Computed values

## YCeCs$_{2}$Se$_{4}$ in P$\bar{3}$m1
r2SCAN+rVV10 results
V$_{zz}$(Cs): -14.1 ×10²¹ V/m²
(V$_{xx}$ − V$_{yy}$)/V$_{zz}$ at the Cs site: 0.00
absolute value of eQV_zz/h at the cesium nucleus: 1.17 MHz
highest zero-field quadrupole resonance frequency of the Cs nuclei: 0.250 MHz
V$_{zz}$(Y): 2.35 ×10²¹ V/m²
(V$_{xx}$ − V$_{yy}$)/V$_{zz}$ at the Y site: 0.00

## AlFeGd$_{3}$S$_{7}$ in P6$_{3}$
r²SCAN results
V$_{zz}$(Gd): -12.1 ×10²¹ V/m²
(V$_{xx}$ − V$_{yy}$)/V$_{zz}$ at the Gd site: 0.36
absolute value of eQV_zz/h at the gadolinium nucleus: 371 MHz
highest zero-field quadrupole resonance frequency of the Gd nuclei: 190 MHz
V$_{zz}$(Fe): 15.1 ×10²¹ V/m²
(V$_{xx}$ − V$_{yy}$)/V$_{zz}$ at the Fe site: 0.26

## Fr2MgH4 in I4/mmm
r²SCAN results
V$_{zz}$(Fr): 6.64 ×10²¹ V/m²
(V$_{xx}$ − V$_{yy}$)/V$_{zz}$ at the Fr site: 0.00
V$_{zz}$(Mg): -2.47 ×10²¹ V/m²
(V$_{xx}$ − V$_{yy}$)/V$_{zz}$ at the Mg site: 0.00
absolute value of eQV_zz/h at the magnesium nucleus: 11.9 MHz
highest zero-field quadrupole resonance frequency of the Mg nuclei: 3.56 MHz

## C$_{9}$H$_{8}$O in P2$_{1}$/c
r2SCAN+rVV10 results
V$_{zz}$(O): -17.9 ×10²¹ V/m²
(V$_{xx}$ − V$_{yy}$)/V$_{zz}$ at the O site: 0.29
absolute value of eQV_zz/h at the oxygen nucleus: 11.1 MHz
highest zero-field quadrupole resonance frequency of the O nuclei: 3.26 MHz

## LiAgNpCl6 in #163
r2SCAN+U results
V$_{zz}$(Cl): 5.98 ×10²¹ V/m²
(V$_{xx}$ − V$_{yy}$)/V$_{zz}$ at the Cl site: 0.94
absolute value of eQV_zz/h at the chlorine nucleus: 11.8 MHz
highest zero-field quadrupole resonance frequency of the Cl nuclei: 6.73 MHz

## Ag5SF5 in C2/m
r²SCAN results
V$_{zz}$(S): -7.65 ×10²¹ V/m²
(V$_{xx}$ − V$_{yy}$)/V$_{zz}$ at the S site: 0.64
absolute value of eQV_zz/h at the sulfur nucleus: 12.8 MHz
highest zero-field quadrupole resonance frequency of the S nuclei: 6.83 MHz

## InAu$_{6}$Y in C2/m
r²SCAN results
V$_{zz}$(Y): -3.43 ×10²¹ V/m²
(V$_{xx}$ − V$_{yy}$)/V$_{zz}$ at the Y site: 0.54
V$_{zz}$(In): -5.96 ×10²¹ V/m²
(V$_{xx}$ − V$_{yy}$)/V$_{zz}$ at the In site: 0.02
absolute value of eQV_zz/h at the indium nucleus: 111 MHz
highest zero-field quadrupole resonance frequency of the In nuclei: 18.5 MHz

## PdIrF6 in P-31c
r²SCAN results
V$_{zz}$(F): 18.4 ×10²¹ V/m²
(V$_{xx}$ − V$_{yy}$)/V$_{zz}$ at the F site: 0.35

## Bi$_{2}$DyO$_{4}$Br in P4/mmm
r²SCAN results
V$_{zz}$(Bi): -23.3 ×10²¹ V/m²
(V$_{xx}$ − V$_{yy}$)/V$_{zz}$ at the Bi site: 0.00
absolute value of eQV_zz/h at the bismuth nucleus: 238 MHz
highest zero-field quadrupole resonance frequency of the Bi nuclei: 39.6 MHz
V$_{zz}$(O): 6.53 ×10²¹ V/m²
(V$_{xx}$ − V$_{yy}$)/V$_{zz}$ at the O site: 0.90

## NiMgLaSi$_{2}$ in I$\bar{4}$m2
r²SCAN results
V$_{zz}$(Si): -2.32 ×10²¹ V/m²
(V$_{xx}$ − V$_{yy}$)/V$_{zz}$ at the Si site: 1

## PuAgTlCl$_{5}$ in C2/c
r2SCAN+U results
V$_{zz}$(Tl): 10.8 ×10²¹ V/m²
(V$_{xx}$ − V$_{yy}$)/V$_{zz}$ at the Tl site: 0.85
V$_{zz}$(Ag): -3.81 ×10²¹ V/m²
(V$_{xx}$ − V$_{yy}$)/V$_{zz}$ at the Ag site: 0.83

## AgScGe in P$\bar{6}$2m
r²SCAN results
V$_{zz}$(Sc): 0.95 ×10²¹ V/m²
(V$_{xx}$ − V$_{yy}$)/V$_{zz}$ at the Sc site: 0.60
absolute value of eQV_zz/h at the scandium nucleus: 5.04 MHz
highest zero-field quadrupole resonance frequency of the Sc nuclei: 1.04 MHz
V$_{zz}$(Ag): -1.69 ×10²¹ V/m²
(V$_{xx}$ − V$_{yy}$)/V$_{zz}$ at the Ag site: 0.09

## MgAgAu4Al2 in R-3m
r²SCAN results
V$_{zz}$(Al): 0.14 ×10²¹ V/m²
(V$_{xx}$ − V$_{yy}$)/V$_{zz}$ at the Al site: 0.00
absolute value of eQV_zz/h at the aluminum nucleus: 0.480 MHz
highest zero-field quadrupole resonance frequency of the Al nuclei: 0.144 MHz

## NpLi$_{8}$O$_{6}$ in R$\bar{3}$
r2SCAN+U results
V$_{zz}$(O): -1.32 ×10²¹ V/m²
(V$_{xx}$ − V$_{yy}$)/V$_{zz}$ at the O site: 0.44
absolute value of eQV_zz/h at the oxygen nucleus: 0.814 MHz
highest zero-field quadrupole resonance frequency of the O nuclei: 0.236 MHz

## RhBaP in Cmce
r²SCAN results
V$_{zz}$(Ba): -4.06 ×10²¹ V/m²
(V$_{xx}$ − V$_{yy}$)/V$_{zz}$ at the Ba site: 0.27
absolute value of eQV_zz/h at the barium nucleus: 23.2 MHz
highest zero-field quadrupole resonance frequency of the Ba nuclei: 11.7 MHz
V$_{zz}$(Rh): 12.0 ×10²¹ V/m²
(V$_{xx}$ − V$_{yy}$)/V$_{zz}$ at the Rh site: 0.23

## Rb$_{3}$Cs$_{2}$Br$_{3}$F$_{2}$ in I4/mmm
r2SCAN+rVV10 results
V$_{zz}$(Cs): 8.51 ×10²¹ V/m²
(V$_{xx}$ − V$_{yy}$)/V$_{zz}$ at the Cs site: 0.00
absolute value of eQV_zz/h at the cesium nucleus: 0.706 MHz
highest zero-field quadrupole resonance frequency of the Cs nuclei: 0.151 MHz
V$_{zz}$(F): 0.029 ×10²¹ V/m²
(V$_{xx}$ − V$_{yy}$)/V$_{zz}$ at the F site: 0.00

## WFe5 in F-43m
r²SCAN results
V$_{zz}$(W): 0.00 ×10²¹ V/m²

## Sn$_{2}$AgPtSr$_{2}$ in Pmc2$_{1}$
r²SCAN results
V$_{zz}$(Ag): 5.42 ×10²¹ V/m²
(V$_{xx}$ − V$_{yy}$)/V$_{zz}$ at the Ag site: 0.15

## Al$_{2}$GaV in I$\bar{4}$m2
r²SCAN results
V$_{zz}$(V): -2.82 ×10²¹ V/m²
(V$_{xx}$ − V$_{yy}$)/V$_{zz}$ at the V site: 0.00
absolute value of eQV_zz/h at the vanadium nucleus: 3.54 MHz
highest zero-field quadrupole resonance frequency of the V nuclei: 0.760 MHz
V$_{zz}$(Ga): -1.20 ×10²¹ V/m²
(V$_{xx}$ − V$_{yy}$)/V$_{zz}$ at the Ga site: 0.00

## AuAg$_{2}$Pd in P4/mmm
r²SCAN results
V$_{zz}$(Pd): 1.84 ×10²¹ V/m²
(V$_{xx}$ − V$_{yy}$)/V$_{zz}$ at the Pd site: 0.00
absolute value of eQV_zz/h at the palladium nucleus: 29.3 MHz
highest zero-field quadrupole resonance frequency of the Pd nuclei: 8.80 MHz
V$_{zz}$(Ag): -2.84 ×10²¹ V/m²
(V$_{xx}$ − V$_{yy}$)/V$_{zz}$ at the Ag site: 0.39

## RuNi$_{5}$Sc$_{6}$ in Cmmm
r²SCAN results
V$_{zz}$(Ru): -0.92 ×10²¹ V/m²
(V$_{xx}$ − V$_{yy}$)/V$_{zz}$ at the Ru site: 0.07
absolute value of eQV_zz/h at the ruthenium nucleus: 10.2 MHz
highest zero-field quadrupole resonance frequency of the Ru nuclei: 3.07 MHz

## SnSr$_{3}$Se$_{4}$ in Pmm2
r2SCAN+rVV10 results
V$_{zz}$(Sn): 5.84 ×10²¹ V/m²
(V$_{xx}$ − V$_{yy}$)/V$_{zz}$ at the Sn site: 0.35

## Nb10Ge6N in P-31m
r²SCAN results
V$_{zz}$(Ge): 9.69 ×10²¹ V/m²
(V$_{xx}$ − V$_{yy}$)/V$_{zz}$ at the Ge site: 0.83
absolute value of eQV_zz/h at the germanium nucleus: 45.9 MHz
highest zero-field quadrupole resonance frequency of the Ge nuclei: 7.20 MHz
V$_{zz}$(N): -0.09 ×10²¹ V/m²
(V$_{xx}$ − V$_{yy}$)/V$_{zz}$ at the N site: 0.00

## RhMg$_{2}$Si$_{2}$ in P4/mbm
r²SCAN results
V$_{zz}$(Mg): -0.39 ×10²¹ V/m²
(V$_{xx}$ − V$_{yy}$)/V$_{zz}$ at the Mg site: 0.28
absolute value of eQV_zz/h at the magnesium nucleus: 1.90 MHz
highest zero-field quadrupole resonance frequency of the Mg nuclei: 0.562 MHz
V$_{zz}$(Rh): 11.1 ×10²¹ V/m²
(V$_{xx}$ − V$_{yy}$)/V$_{zz}$ at the Rh site: 0.00

## Pt$_{2}$ZrHfLa$_{2}$ in Ibam
r²SCAN results
V$_{zz}$(La): -1.75 ×10²¹ V/m²
(V$_{xx}$ − V$_{yy}$)/V$_{zz}$ at the La site: 0.08
absolute value of eQV_zz/h at the lanthanum nucleus: 8.70 MHz
highest zero-field quadrupole resonance frequency of the La nuclei: 1.86 MHz
V$_{zz}$(Hf): 11.4 ×10²¹ V/m²
(V$_{xx}$ − V$_{yy}$)/V$_{zz}$ at the Hf site: 0.08

## Pt$_{3}$Rh$_{3}$Sc$_{2}$ in Pmmm
r²SCAN results
V$_{zz}$(Sc): 0.22 ×10²¹ V/m²
(V$_{xx}$ − V$_{yy}$)/V$_{zz}$ at the Sc site: 0.60
absolute value of eQV_zz/h at the scandium nucleus: 1.17 MHz
highest zero-field quadrupole resonance frequency of the Sc nuclei: 0.241 MHz

## W$_{3}$YB$_{4}$ in Pmm2
r²SCAN results
V$_{zz}$(Y): 4.49 ×10²¹ V/m²
(V$_{xx}$ − V$_{yy}$)/V$_{zz}$ at the Y site: 0.66

## HfCu$_{3}$Se$_{4}$ in P$\bar{4}$3m
r²SCAN results
V$_{zz}$(Cu): -0.17 ×10²¹ V/m²
(V$_{xx}$ − V$_{yy}$)/V$_{zz}$ at the Cu site: 0.00
absolute value of eQV_zz/h at the copper nucleus: 0.923 MHz
highest zero-field quadrupole resonance frequency of the Cu nuclei: 0.462 MHz
V$_{zz}$(Hf): 0.00 ×10²¹ V/m²
V$_{zz}$(Se): -15.4 ×10²¹ V/m²

## VBiO$_{4}$ in Pnna
r²SCAN results
V$_{zz}$(Bi): -44.8 ×10²¹ V/m²
(V$_{xx}$ − V$_{yy}$)/V$_{zz}$ at the Bi site: 0.28
absolute value of eQV_zz/h at the bismuth nucleus: 457 MHz
highest zero-field quadrupole resonance frequency of the Bi nuclei: 75.7 MHz
V$_{zz}$(V): 4.19 ×10²¹ V/m²
(V$_{xx}$ − V$_{yy}$)/V$_{zz}$ at the V site: 0.46
experimental value: VBiO4 (C2/c): field gradient asymmetry 0.38 (for V, by solid-state ⁵¹V NMR, on a polycrystal)

## Lu$_{2}$C$_{3}$N$_{6}$ in R$\bar{3}$c
r²SCAN results
V$_{zz}$(Lu): -2.20 ×10²¹ V/m²
(V$_{xx}$ − V$_{yy}$)/V$_{zz}$ at the Lu site: 0.00
absolute value of eQV_zz/h at the lutetium nucleus: 186 MHz
highest zero-field quadrupole resonance frequency of the Lu nuclei: 39.8 MHz
V$_{zz}$(C): -4.22 ×10²¹ V/m²
(V$_{xx}$ − V$_{yy}$)/V$_{zz}$ at the C site: 0.15

## chalcopyrite Ga2AsP in I-42d
r²SCAN results
V$_{zz}$(Ga): -1.00 ×10²¹ V/m²
(V$_{xx}$ − V$_{yy}$)/V$_{zz}$ at the Ga site: 0.93
absolute value of eQV_zz/h at the gallium nucleus: 4.13 MHz
highest zero-field quadrupole resonance frequency of the Ga nuclei: 2.34 MHz
V$_{zz}$(As): -0.49 ×10²¹ V/m²
(V$_{xx}$ − V$_{yy}$)/V$_{zz}$ at the As site: 0.00

## Dy$_{4}$Sb$_{3}$ in I$\bar{4}$3d
r2SCAN+rVV10 results
V$_{zz}$(Sb): 8.15 ×10²¹ V/m²
(V$_{xx}$ − V$_{yy}$)/V$_{zz}$ at the Sb site: 0.00
absolute value of eQV_zz/h at the antimony nucleus: 107 MHz
highest zero-field quadrupole resonance frequency of the Sb nuclei: 32.1 MHz